{"compound": "VTl3Se4", "space_group": "I-43m, #217", "system": "+3% (111) biaxial strain", "method": "PET-OMAD-S (machine-learned potential)", "strain energy [meV atom⁻¹]": 1.874, "avg. in-plane stress (+ = tension) [GPa]": 0.535}
{"compound": "half-Heusler PtMgSb", "space_group": "F-43m, #216", "method": "PET-OMAD-S (machine-learned potential)", "wavenumber of the lowest-lying optical phonon at the Brillouin zone centre (negative if imaginary) [cm^-1]": 137.2}
{"compound": "GaAu", "space_group": "Pnma, #62", "method": "r2SCAN", "Au 5d PDOS at E_F (states/eV/Au atom)": 0.074, "Ga 4s PDOS at E_F (states/eV/Ga atom)": 0.11, "Ga 4p PDOS at E_F (states/eV/Ga atom)": 0.23}
{"compound": "TiMnKCl6", "space_group": "C2/c, #15", "method": "r2SCAN+U+rVV10", "magnetic moment [Bohr magnetons per atom]": 0.67}
{"compound": "VMo3Se8", "space_group": "P-6m2", "method": "r2SCAN+rVV10", "V 3d PDOS at E_F (states/eV/V atom)": 0.31, "Mo 4d PDOS at E_F (states/eV/Mo atom)": 0.033, "Se 4p PDOS at E_F (states/eV/Se atom)": 0.013}
{"compound": "Sc4GeTe3", "space_group": "Cmmm, #65", "method": "PBEsol + spin-orbit coupling", "total e–ph coupling constant": 0.28, "partial λ of the lowest three phonon branches relative to λ_tot [%]": 18, "superconducting transition temperature [K]": 0.00, "anisotropic superconducting transition temperature [K]": 0.00, "phonon-enhanced Sommerfeld coefficient [mJ/(K² mol of formula units)]": 12, "total DOS at the Fermi level (both spins) [per eV per atom]": 0.49}
{"compound": "InPtLi2", "space_group": "F-43m, #216", "method": "r2SCAN", "G [GPa]": 24, "Young's modulus [GPa]": 66}
{"compound": "In2Ca3Ge4", "space_group": "C2/m, #12", "method": "r2SCAN", "mean Bader basin volume V_Bader of Ca [Å3]": 15.2, "mean Bader basin volume V_Bader of In [Å3]": 24.9, "mean Bader basin volume V_Bader of Ge [Å3]": 30.9}
{"compound": "AgSc5Se8", "space_group": "F-43m", "method": "r2SCAN+rVV10", "mean Bader basin volume V_Bader of Ag [Å3]": 23.1, "mean Bader basin volume V_Bader of Sc [Å3]": 11.2, "mean Bader basin volume V_Bader of Se [Å3]": 33.9}
{"compound": "AgSc3", "space_group": "Immm, #71", "method": "r2SCAN", "interband ε_2 at 3 eV": 9.0, "interband ε_2 at 5 eV": 3.5}
{"compound": "Cu5Pt2", "space_group": "C2/m, #12", "method": "r2SCAN", "magnetic moment [Bohr magnetons per atom]": 0.00}
{"compound": "α-PbO", "space_group": "P4/nmm, #129", "method": "LDA", "volume [A^3/atom]": 19.4, "experiment": "volume 19.64 Å³/atom (2 K, diffraction)"}
{"compound": "Na2TeI6", "space_group": "R-3, #148", "method": "r2SCAN", "r2SCAN gap without SOC [eV]": 2.16}
{"compound": "Fe6ZrGe6", "space_group": "P6/mmm, #191", "method": "r2SCAN", "percentage of solar radiation absorbed by an opaque slab [%]": 45, "luminous transmittance of a 10 nm thick film [%]": 20, "spectral width of the indefinite-permittivity range [eV]": 0.00, "mean imaginary part of the interband dielectric function from 800 to 2500 nm": 43}
{"compound": "CuAg5", "space_group": "Pmmm, #47", "method": "HSE06", "volume [A^3/atom]": 16.8}
{"compound": "UCdSr2O6", "space_group": "P21/c, #14", "system": "p-type transport", "method": "r2SCAN + spin-orbit coupling", "maximum power factor divided by relaxation time at 300 K [×10¹⁰ W/(m K² s)]": 19, "maximum power factor divided by relaxation time at 600 K [×10¹⁰ W/(m K² s)]": 35, "maximum power factor divided by relaxation time at 900 K [×10¹⁰ W/(m K² s)]": 39}
{"compound": "Sc6Ge2SbS3", "space_group": "C2/m, #12", "method": "r2SCAN", "plasma frequency [eV]": 3.15, "RMS Fermi velocity [×10⁵ m/s]": 5.79, "product of electrical resistivity ρ and carrier mean free path λ [×10⁻¹⁶ Ω m²]": 30.0, "plasma frequency along the direction where it is lowest [eV]": 2.80, "Drude plasma energy (maximum over directions) [eV]": 3.46, "product of bulk resistivity and mean free path (ρ_0λ) along the optimal axis [×10⁻¹⁶ Ω m²]": 25.7}
{"compound": "Ti4C2AsSe", "space_group": "P-6m2, #187", "method": "r2SCAN", "main component V_zz of the EFG tensor at Se [×10²¹ V/m²]": 5.49, "Se quadrupolar asymmetry parameter η_Q": 0.00}
{"compound": "Rb6PF12", "space_group": "R-3, #148", "method": "r2SCAN + spin-orbit coupling", "magnetic anisotropy energy density [MJ/m³]": 0.029, "MCA energy [meV per magnetic atom]": 0.013}
{"compound": "AlRu4Nb3", "space_group": "P4/mmm, #123", "method": "r2SCAN", "shortest Ru–Al distance [Å]": 2.65, "shortest Nb–Ru distance [Å]": 2.68}
{"compound": "RhCo3", "space_group": "Pmm2, #25", "method": "r2SCAN", "CIELAB lightness L*": 85, "a* coordinate in CIELAB color space": 0.00, "color parameter b*": 1, "CIELAB chroma": 1}
{"compound": "Ba3P2O", "space_group": "Pbam, #55", "method": "r2SCAN+rVV10", "ratio of bulk modulus to shear modulus": 1.91, "longitudinal wave speed c_L [km s⁻¹]": 3.86, "transverse acoustic velocity [km s⁻¹]": 2.15, "average speed of sound [km s⁻¹]": 2.39, "characteristic Debye temperature Θ [K]": 239, "κ_L,min [W m-1 K-1]": 0.51}
{"compound": "CuK3O3", "space_group": "P42/mnm, #136", "method": "r2SCAN+U", "calculated min. direct gap [eV]": 1.42}
{"compound": "CrCoNiGa", "space_group": "F-43m", "method": "r2SCAN", "mean Bader basin volume V_Bader of Cr [Å3]": 10.2, "mean Bader basin volume V_Bader of Co [Å3]": 12.3, "mean Bader basin volume V_Bader of Ni [Å3]": 12.6, "mean Bader basin volume V_Bader of Ga [Å3]": 12.0}
{"compound": "Y3Pd2Ag3", "space_group": "P-62m", "method": "r2SCAN+rVV10", "bulk modulus [GPa]": 86}
{"compound": "SnCo2As", "space_group": "P21/c, #14", "method": "r2SCAN", "mean Bader basin volume V_Bader of Co [Å3]": 12.0, "mean Bader basin volume V_Bader of Sn [Å3]": 18.4, "mean Bader basin volume V_Bader of As [Å3]": 16.1}
{"compound": "CuH10P4O16", "space_group": "P-1, #2", "method": "r2SCAN+U+rVV10", "main component V_zz of the EFG tensor at Cu [×10²¹ V/m²]": -17.9, "Cu quadrupolar asymmetry parameter η_Q": 0.12, "magnitude of C_Q(Cu) [MHz]": 95.0, "highest Cu NQR frequency [MHz]": 47.6}
{"compound": "Y6NiBr10", "space_group": "P-1", "method": "r2SCAN + spin-orbit coupling", "remark": "The undoped crystal's own electrons and holes change the coefficient by 10 μV/K or more up to 10¹⁹ per cm³ at 600 K and up to 10²⁰ at 900 K, and the second set's often at heavier doping and lower temperature too. Those values, of which some even have their sign reversed, hang on the gap, and on giving electrons and holes the same relaxation time. r2SCAN usually makes a gap too narrow. HSE06 gives these bands a gap of 0.86 eV", "intrinsic Seebeck coefficient at 300 K [μV K⁻¹]": -364, "intrinsic Seebeck coefficient at 600 K [μV K⁻¹]": -291, "intrinsic Seebeck coefficient at 900 K [μV K⁻¹]": -257}
{"compound": "Ta2MgO6", "space_group": "Pmn21, #31", "method": "r2SCAN", "elastic stiffness constant C11 [GPa]": 408, "elastic stiffness constant C12 [GPa]": 51.5, "elastic stiffness constant C13 [GPa]": 54.7, "elastic stiffness constant C22 [GPa]": 286, "elastic stiffness constant C23 [GPa]": 95.9, "elastic stiffness constant C33 [GPa]": 223}
{"compound": "NiNa2TeO6", "space_group": "P-31c, #163", "method": "r2SCAN+U", "hole effective mass in the ab plane [m_0]": 8.7, "effective mass of holes in the c direction [m_0]": 11}
{"compound": "AlHg2CuSe4", "space_group": "I-4, #82", "system": "Al vacancy", "method": "r2SCAN+rVV10 with HSE06 band edges", "remark": "further charges may be stable", "(0/1-) acceptor level above the valence band [eV]": 0.15, "(0/1-) acceptor level below the conduction band [eV]": 0.72, "(1-/3-) transition level above the valence band [eV]": 0.57, "(1-/3-) transition level below the conduction band [eV]": 0.30}
{"compound": "BaDy2S4", "space_group": "Pnma", "method": "HSE06, of the electrons alone, at long wavelengths", "double refraction": 0.062, "index of refraction (n)": 2.302}